With r2SCAN, we obtain for BaSrAg2Zn2 (space group P-3m1) an a-axis length of 4.634 angstrom, a c-axis length of 8.856 angstrom, a volumetric mass density of 5.761 g/cm^3 and an avg. NN distance rNN of 2.941 angstrom.

Calculations on Al₁₅Ga₁₂Sr₄Si (space group Imm2, #44) with r2SCAN yield an a-axis length of 9.052 angstrom, a lattice constant b of 9.085 angstrom and a c-axis length of 15.69 angstrom.

Calculations on ordered InSe₀.₅S₀.₅ (space group Pmn2₁, #31) with r2SCAN yield an a-axis length of 4.051 angstrom, a lattice constant b of 4.801 angstrom, a c-axis length of 10.85 angstrom, a volumetric mass density of 5.363 g/cm^3 and an avg. NN distance rNN of 2.568 angstrom.

Calculations on antiferroelectric orthorhombic lead hafnate with HSE06+D3 yield an a-axis length of 5.809 angstrom, a lattice constant b of 11.663 angstrom and a c-axis length of 8.121 angstrom. In experiments on it, a = 5.856, b = 11.729, c = 8.212 Å (100 K, diffraction, on the paper's own axes).

Calculations on β-strontium cyanamide (space group R-3m, #166) with HSEsol yield an a-axis length of 3.939 angstrom and a c-axis length of 14.973 angstrom. Experimentally, SrCN2 (R-3m) has a = 3.973, c = 15.028 Å (293 K, diffraction).

With LAK, we obtain for Ba(IO₃)₂·H₂O (space group C2/c, #15) an a-axis length of 13.243 angstrom, a lattice constant b of 8.081 angstrom, a c-axis length of 9.003 angstrom and an angle between the a and c axes of 130.68 °. Measurements on it find b = 7.981 Å (single crystal, 295 K, single-crystal X-ray diffraction, on the paper's own axes).

Calculations on La4PTe3 (space group C2/m) with PBEsol yield an a-axis length of 7.602 angstrom, a lattice constant b of 4.378 angstrom, a c-axis length of 15.13 angstrom, a volumetric mass density of 6.487 g/cm^3, an avg. NN distance rNN of 3.100 angstrom and an average distance from P to its 6 nearest neighbors of 2.969 angstrom.

Calculations on YNaSSe (space group R3m, #160) with r2SCAN yield an a-axis length of 4.049 angstrom, a c-axis length of 20.30 angstrom, a volumetric mass density of 3.853 g/cm^3 and an avg. NN distance rNN of 2.832 angstrom.

Calculations on BiCoLa₂Ca (space group Imma, #74) with r2SCAN yield an a-axis length of 7.530 angstrom, a lattice constant b of 10.26 angstrom, a c-axis length of 7.611 angstrom, a volumetric mass density of 6.620 g/cm^3, an avg. NN distance rNN of 2.826 angstrom and a smallest first-neighbour distance of bismuth of 3.706 angstrom.

With rev-vdW-DF2, we obtain for hafnium tetrachloride (space group P2/c, #13) an a-axis length of 6.286 angstrom, a lattice constant b of 7.355 angstrom, a c-axis length of 6.174 angstrom, a volumetric mass density of 3.936 g/cm^3, an avg. NN distance rNN of 2.381 angstrom and a ∠(a, c) of the conventional cell of 108.8 °. Measurements on it find a = 6.327, b = 7.377, c = 6.2 Å (diffraction, on the paper's own axes) and a density of 3.9 g/cm³.

Calculations on antimony telluroiodide (space group C2/m, #12) with r²SCAN-L yield an a-axis length of 14.584 angstrom, a lattice constant b of 4.304 angstrom, a c-axis length of 9.724 angstrom and an angle between the a and c axes of 130.22 °. In the lab, it shows a = 13.698, b = 4.229, c = 9.191 Å (monoclinic, single crystal, single-crystal XRD, on the paper's own axes).

Calculations on LaInO3 (space group P63/mmc) (+1.2% biaxial strain in the (0001) plane) with HSE06 yield an a-axis length of 3.869 angstrom, a c-axis length of 12.17 angstrom, a volumetric mass density of 6.354 g/cm^3, an avg. NN distance rNN of 2.172 angstrom, a smallest first-neighbour distance of indium of 2.062 angstrom and a maximum first-shell In–neighbour separation r_max of 2.234 angstrom.

With r2SCAN, we obtain for Co₇Ge (space group Pmm2, #25) an a-axis length of 4.071 angstrom, a lattice constant b of 4.977 angstrom and a c-axis length of 4.350 angstrom.

Calculations on BiAu₄Pd₃ (space group I4/mmm, #139) with r2SCAN yield an a-axis length of 4.104 angstrom and a c-axis length of 16.84 angstrom.

With r2SCAN, we obtain for Al₂Ru (space group I4/mmm, #139) an a-axis length of 3.122 angstrom and a c-axis length of 8.435 angstrom.

With r²SCAN+D3(BJ), we obtain for InBi₃Se₆ (space group R3m, #160) an a-axis length of 4.094 angstrom, a c-axis length of 57.98 angstrom, a volumetric mass density of 7.194 g/cm^3 and an avg. NN distance rNN of 2.841 angstrom.

Calculations on an Al-for-In substitution (4-fold site) in In₂Pt₂Sr (space group P-1, #2) (sublattice concentration 1/12) with r2SCAN yield an a-axis length of 4.608 angstrom, a lattice constant b of 4.858 angstrom, a c-axis length of 10.38 angstrom, an avg. dopant–NN distance (4 neighbors) of 2.549 angstrom and a change in average atomic volume of -1.100 %.

With r2SCAN, we obtain for IrO2 (space group P42/mnm) an a-axis length of 4.487 angstrom, a c-axis length of 3.162 angstrom, a volumetric mass density of 11.70 g/cm^3, an avg. NN distance rNN of 1.958 angstrom, a smallest first-neighbour distance of iridium of 1.958 angstrom and a maximum first-shell Ir–neighbour separation r_max of 1.994 angstrom. As measured, it has a = 4.49, c = 3.14 Å (rutile) and a density of 11.7 g/cm³.

Calculations on orthorhombic palladium monogermanide (at 5 GPa) with r2SCAN yield an a-axis length of 5.689 angstrom, a lattice constant b of 3.539 angstrom, a c-axis length of 6.204 angstrom, a volumetric mass density of 9.520 g/cm^3, an avg. NN distance rNN of 2.476 angstrom and a smallest first-neighbour distance of palladium of 2.476 angstrom. When PdGe (Pnma) is measured, a = 5.782, b = 3.481, c = 6.259 Å (diffraction, on the paper's own axes).

With HSE06+D3, we obtain for Sr2CaI6 (space group C2/m) an a-axis length of 19.72 angstrom, a lattice constant b of 4.702 angstrom, a c-axis length of 9.035 angstrom, a volumetric mass density of 3.923 g/cm^3, an avg. NN distance rNN of 3.213 angstrom and a ∠(a, c) of the conventional cell of 99.32 °.

With r2SCAN, we obtain for a Ga-for-In substitution (site 1 of 3) in tetragonal indium sulfide (sublattice concentration 1/16) an a-axis length of 7.656 angstrom, a c-axis length of 32.53 angstrom, an avg. dopant–NN distance (6 neighbors) of 2.510 angstrom and a change in average atomic volume of -0.909 %.

With r2SCAN, we obtain for Mg2Rh5B2Ge (space group P4/mbm) an a-axis length of 9.332 angstrom and a c-axis length of 2.908 angstrom. Experimentally, it has a = 9.317, c = 2.906 Å.

Calculations on Ga₄N₂PAs (space group Amm2, #38) with r2SCAN yield an a-axis length of 3.565 angstrom, a lattice constant b of 7.145 angstrom, a c-axis length of 10.04 angstrom, a volumetric mass density of 5.360 g/cm^3, an avg. NN distance rNN of 2.119 angstrom and an average distance from Ga to its 2 nearest neighbors of 2.056 angstrom.

Calculations on ordered AlP₀.₅As₀.₃₇₅Sb₀.₁₂₅ (space group P3m1, #156) (under uniaxial strain of -0.75% in the [11-20] direction) with r2SCAN yield an a-axis length of 3.976 angstrom, a c-axis length of 26.23 angstrom, a volumetric mass density of 3.190 g/cm^3, an avg. NN distance rNN of 2.411 angstrom, a smallest first-neighbour distance of antimony of 2.551 angstrom and a maximum first-shell Sb–neighbour separation r_max of 2.652 angstrom.

With r²SCAN+D3(BJ), we obtain for 2H-niobium diselenide (under uniaxial strain of +1.5% in the [1-100] direction) an a-axis length of 3.494 angstrom, a c-axis length of 12.87 angstrom, a volumetric mass density of 6.183 g/cm^3, an avg. NN distance rNN of 2.598 angstrom, a smallest first-neighbour distance of selenium of 2.598 angstrom and a maximum first-shell Se–neighbour separation r_max of 2.610 angstrom. As measured, unstrained NbSe2 (2Ha-NbS2 type, P63/mmc) has a = 3.445, c = 12.544 Å (298 K). As measured, unstrained NbSe2 (hexagonal, P63/mmc) has a density of 6.3 g/cm³ (298 K).

With BEEF-vdW, we obtain for chromium monosilicide (space group P2₁3, #198) an a-axis length of 4.595 angstrom. Experiment gives CrSi (P213) a = 4.62 Å (B20 (FeSi type)).

Calculations on zinc indium selenide (space group R3m, #160) with HSE06+D3 yield an a-axis length of 4.044 angstrom, a c-axis length of 38.91 angstrom, a volumetric mass density of 5.521 g/cm^3, an avg. NN distance rNN of 2.559 angstrom, a smallest first-neighbour distance of selenium of 2.416 angstrom and a maximum first-shell Se–neighbour separation r_max of 2.825 angstrom. Experiment gives ZnIn2Se4 (defect chalcopyrite, I-4) a density of 5.44 g/cm³.

With HSE06, we obtain for barium metatantalate (space group P-31m, #162) an a-axis length of 5.345 angstrom, a c-axis length of 5.700 angstrom, a volumetric mass density of 7.007 g/cm^3 and an avg. NN distance rNN of 2.067 angstrom. In the lab, BaTa2O6 (hexagonal, P6/mmm) shows a density of 7.65 g/cm³ (experimental density).

Calculations on Pb7S5Se2 (space group I4/mmm) with PBEsol yield an a-axis length of 4.218 angstrom and a c-axis length of 41.70 angstrom.

Calculations on ordered Mg₀.₅Hg₀.₅S (space group Pmc2₁, #26) with r2SCAN yield an a-axis length of 4.116 angstrom, a lattice constant b of 7.055 angstrom, a c-axis length of 6.687 angstrom, a volumetric mass density of 4.943 g/cm^3 and an avg. NN distance rNN of 2.479 angstrom.

Calculations on CuCaSb (space group P6₃/mmc, #194) with r2SCAN yield an a-axis length of 4.438 angstrom, a c-axis length of 8.253 angstrom, a volumetric mass density of 5.318 g/cm^3 and an avg. NN distance rNN of 2.805 angstrom. Measurements on CuCaSb (P63/mmc) find a = 4.44, c = 8.14 Å (single crystal, single-crystal X-ray photographs).

Calculations on PtPdEu₂Ge₆ (space group Amm2, #38) with PBEsol yield an a-axis length of 6.270 angstrom, a lattice constant b of 6.281 angstrom, a c-axis length of 9.957 angstrom, a volumetric mass density of 8.819 g/cm^3, an avg. NN distance rNN of 2.609 angstrom and an average distance from Eu to its 17 nearest neighbors of 3.362 angstrom.